Computed values

Compound  Space group  System  Functional  Remark  Result  observed
Ca2PdGe  Amm2  -  r²SCAN  -  computed E_gap 0.00 eV  -
InGaZnO4 (indium gallium zinc oxide)  P2/m  Sn_In-V_Ga associate, an ordered alloy  HSE  Sn_In–v_Ga(+3) can rearrange into a lower defect; the host may rearrange around Sn_In–v_Ga(+3); Sn_In–v_Ga(+2) can rearrange into a lower defect; the host may rearrange around Sn_In–v_Ga(+2)  (3+/2+) level relative to the valence band maximum 0.41 eV; (3+/2+) level's depth below the conduction band minimum 2.57 eV  -
CoSn2  C2/m  -  r²SCAN  -  net spin moment 0.30 Bohr magnetons per atom  -
CoAu5  Cmmm  -  GGA-PBEsol  not the ground state; doubtful  average DOS within approximately ±0.2 eV of the Fermi level 0.919 states/eV per atom  -
Ga4N2PAs  I-4  -  r²SCAN  without LO-TO splitting  top zone-centre optical mode 559 1/cm  -
high-temperature clinoenstatite (magnesium metasilicate)  -  point defect O_i  r²SCAN with HSE06 band edges  -  (+/0) level relative to the valence band maximum 1.15 eV; donor ionization energy (+/0) 5.43 eV; acceptor ionization energy (0/-) 2.76 eV; (0/-) level's depth below the conduction band minimum 3.82 eV; (-/2-) level relative to the valence band maximum 3.11 eV; (-/2-) level's depth below the conduction band minimum 3.47 eV  -
NiAl(110) on Y2Si2O7(111)  -  -  r²SCAN+rVV10  -  interlayer distance at the interface 1.51 Å  -
WCr4Ru  F-43m  -  r²SCAN  -  CIELAB lightness 85; CIELAB a* -1; yellowness (b*) 7; chroma C* 7  -
Mg5ZnN4  Pmmn  -  HSE  -  κL along a at 300 K (HSE06, BTE) 8.03 W/mK; lattice thermal conductivity along the b axis at 300 K from the Boltzmann transport equation with HSE06 5.35 W/mK; c-axis lattice thermal conductivity at 300 K from the Boltzmann transport equation with HSE06 7.65 W/mK; cutoff MFP giving half of the total lattice thermal conductivity at 300 K by the BTE with the HSE06 hybrid functional 34.4 nm; direction-averaged LTC in the isotopically pure limit at 300 K (phonon BTE at the HSE06 level) 7.14 W/mK; τ_4ph⁻¹/τ_tot⁻¹ for heat-carrying phonons at T = 300 K (HSE06, Boltzmann equation) 7.3 %  -
Mg6FeGa2  P-62m  -  r²SCAN  -  largest magnetic moment from the spin density integrated over an atomic sphere 2.84 Bohr magnetons  -
Nb15Rh  Pm-3m  -  r²SCAN  -  bulk modulus 183 GPa  -
wolframite-type magnesium wolframate  -  -  HSE06+BSE  -  electron–hole binding energy of the lowest direct excitonic state 1.113 eV; energy of the first bright exciton 3.939 eV; n at 589 nm including e–h interaction 2.212  refractive index = 2.2027 (at 633 nm, greatest principal value, prism coupler)